Compound & Symmetry & System & Functional & Remark & Result & lab value \\
\hline
potassium zirconate & Pnma, no. 62 & - & r2SCAN & - & formation energy -2.69 eV per atom & - \\
NiCu$_{2}$Al$_{6}$ & Immm, no. 71 & - & r2SCAN & - & second-order elastic constant C$_{11}$ 195 GPa; second-order elastic constant C$_{12}$ 73.9 GPa; second-order elastic constant C$_{13}$ 64.8 GPa; second-order elastic constant C$_{22}$ 181 GPa; second-order elastic constant C$_{23}$ 76.4 GPa; second-order elastic constant C$_{33}$ 193 GPa & - \\
Ba5V3O12Cl & P63/m & - & r2SCAN & - & root-mean-square displacement of Ba along one axis at 298 K 0.096 angstrom; root-mean-square displacement of V along one axis at 298 K 0.083 angstrom; root-mean-square displacement of O along one axis at 298 K 0.119 angstrom; root-mean-square displacement of Cl along one axis at 298 K 0.121 angstrom & - \\
Au4ZnIn & Imma & - & r2SCAN & - & density of states at the Fermi energy 0.29 per eV per atom & - \\
Ti$_{5}$B$_{2}$Bi & I4/mcm, no. 140 & - & r2SCAN & - & resistivity × MFP, worst axis 23.7 ×10⁻¹⁶ Ω m²; spin polarization P of the electric current 30 % & - \\
BaYMn$_{2}$S$_{5}$ & P4/mmm, no. 123 & - & r2SCAN & - & net spin moment 0.00 μB/atom & - \\
Ba$_{6}$Lu$_{2}$W$_{3}$O$_{18}$ & R$\bar{3}$m, no. 166 & - & r2SCAN & - & electron Fröhlich parameter α$_{e}$ 5.35; average longitudinal optical (LO) phonon energy 59 meV & - \\
lithium peroxide & R3m, no. 160 & - & HSE06 & - & calculated band gap E$_{g}$ 4.18 eV & Li2O2 (P63/mmc): optical gap = 3.0 eV (powder, 295 K, UV/Vis diffuse reflectance) \\
Sc$_{5}$Si$_{3}$ & P6$_{3}$/mcm, no. 193 & (0001) face, terminated by Sc$_{3}$Si$_{3}$ over 2 Sc and, on the other side, terminated by 2 Sc over Sc$_{3}$Si$_{3}$ & r2SCAN & - & surface energy γ̄ (mean of top and bottom surfaces) 1.45 J/m²; mean direction-averaged surface stress (tensile positive) 0.2 N/m & - \\
rhombohedral NaBiO$_{3}$(0001)/hexagonal WSe$_{2}$(0001) stack & - & - & r2SCAN+rVV10 & - & ideal work of separation 0.340 J/m²; minimum distance across the interface d$_{min}$ 3.10 angstrom; interfacial dipole -0.352 eV & - \\
NaCdAlF$_{6}$ & Pnma, no. 62 & - & HSE06 & - & calculated direct band gap 7.15 eV; calculated band gap in the presence of spin-orbit coupling 7.11 eV & - \\
defect chalcopyrite HgIn2Te4 & I-4 & - & r2SCAN and r2SCAN+rVV10 & signs depend on the cell's orientation & ionic contribution to the Pockels coefficient r$_{41}$ -1.69 pm/V; ionic contribution to the Pockels coefficient r$_{63}$ -0.75 pm/V; ionic contribution to the Pockels coefficient r$_{51}$ 0.19 pm/V; ionic contribution to the Pockels coefficient r$_{13}$ 0.01 pm/V & - \\
Gd3Sb5O12 & I-43m & - & r2SCAN & - & root-mean-square displacement of Gd along one axis at 0 K 0.033 angstrom; root-mean-square displacement of Sb along one axis at 0 K 0.034 angstrom; root-mean-square displacement of O along one axis at 0 K 0.059 angstrom & - \\
Mn$_{2}$ZrO$_{6}$ & C2/m, no. 12 & - & r2SCAN+U & - & second-order elastic constant C$_{46}$ 19.8 GPa & - \\
RbNa$_{2}$Pu$_{2}$O$_{7}$ & Cmcm, no. 63 & - & r2SCAN shifted to the HSE06 gap & - & refractive index extrapolated to infinite wavelength 2.18; electronic dielectric constant 4.77; 589 nm refractive index 2.45; birefringence Δn at long wavelengths 0.218; double refraction for 589 nm light 0.486; direct absorption onset at α = 1 μm⁻¹ 2.38 eV & - \\
SrBe$_{6}$ON$_{4}$ & C2/c, no. 15 & - & r2SCAN & - & m$_{e}$* at 13° from [101] 0.57 m_0; m$_{e}$* along b 0.58 m_0; m$_{e}$* (32° from [001]) 0.87 m_0 & - \\
cassiterite (tin dioxide) & - & - & r2SCAN & - & ω$_{LO}$,max 743 cm-1 & - \\
amorphous Al0.8Mg0.2O1.4 on monolayer MoSe2 & - & - & r2SCAN with hybrid band edges & a learned potential made the glass; this method failed its lab check & ΔE$_{c}$ (Al$_{0.8}$Mg$_{0.2}$O$_{1.4}$ minus MoSe$_{2}$) 2.07 eV; ΔE$_{v}$ (barrier for holes from MoSe$_{2}$ into Al$_{0.8}$Mg$_{0.2}$O$_{1.4}$) 3.113 eV & - \\
half-Heusler LiMgBi & F-43m & - & r2SCAN+rVV10 & - & second-order elastic constant C$_{11}$ 63.9 GPa; second-order elastic constant C$_{12}$ 21.7 GPa; second-order elastic constant C$_{44}$ 29.2 GPa & - \\
K$_{3}$YPu$_{2}$O$_{9}$ & P$\bar{3}$m1, no. 164 & - & r2SCAN shifted to the HSE06 gap & - & calculated excess of the optical onset over the energy gap 0.46 eV; direct absorption onset at α = 10 μm⁻¹ 2.89 eV; absorption coefficient at 589 nm from direct transitions 0.00 per μm; photovoltaic efficiency limit of a 0.5 μm film from direct optical transitions 5.1 % & - \\
Sr$_{2}$Rh$_{4}$Sn$_{3}$Sb & P$\bar{4}$m2, no. 115 & - & r2SCAN & - & color coordinate L* 78; a* coordinate in CIELAB color space 3; b* 9; chroma C* 10 & - \\
KTlNpCl$_{6}$ & P$\bar{3}$1c, no. 163 & - & r2SCAN+U & - & d$_{NN}$(Np–Cl) 2.62 angstrom; d$_{NN}$(K–Cl) 3.14 angstrom; d$_{NN}$(Tl–Cl) 3.22 angstrom & - \\
Zr$_{7}$AgGa$_{2}$ & P4/mmm, no. 123 & - & PBEsol & - & cell volume per atom 19.6 Å3/atom & - \\
BiInMoO$_{6}$ & P$\bar{3}$1c, no. 163 & - & r2SCAN & has imaginary modes & minimum phonon frequency (negative if imaginary) -125 cm-1; high-frequency edge of the phonon DOS 742 cm-1 & - \\
Hf(0001) on HfC(001) (rock salt structure) & - & - & r2SCAN+rVV10 & - & ideal work of separation 3.15 J/m²; W$_{ad}$ (capped at 2γ_metal) 3.15 J/m²; contact angle 63 °; film–substrate separation 1.69 angstrom & - \\
Ba$_{2}$SrS$_{3}$ & P$\bar{3}$m1, no. 164 & - & HSE06 & - & calculated minimum direct energy gap 3.445 eV; hole effective mass m$_{h}$* harmonically averaged over directions 0.571 m_0 & - \\
Zn$_{2}$SiS$_{2}$ & R3m, no. 160 & - & G0W0 with spin-orbit coupling & - & calculated band gap E$_{g}$ 2.30 eV & - \\
CuGa3As2Te2 & P-4m2 & - & HSE06 with spin-orbit coupling where it matters, at 300 K & - & electron density-of-states effective mass (HSE06) 0.12 m_0 & - \\
lanthanum niobate & Cmc2$_{1}$, no. 36 & - & r2SCAN & - & ΔE$_{hull}$ 33 meV atom⁻¹; atomisation energy per atom 7.01 eV per atom; theoretical density 5.98 g/cc & LaNbO4 (monoclinic, C2/c): density = 5.906 g/cm³ (powder, X-ray density, XRD unit cell) \\
YAu2InGa & P4/nmm & - & r2SCAN & - & 450 nm reflectance 47 %; 550 nm reflectance 49 %; 633 nm reflectance 53 %; 650 nm reflectance 55 % & - \\
La$_{5}$Sn$_{2}$ & C2/c, no. 15 & - & r2SCAN & - & density of states at the Fermi level with spin-orbit coupling 1.00 per eV per atom & - \\
Ni$_{3}$Ga & Pm$\bar{3}$m, no. 221 & - & PET-OMat-S (machine-learned potential) & - & frequency of the highest optical mode at Γ in the computed cell 276.2 cm-1 & - \\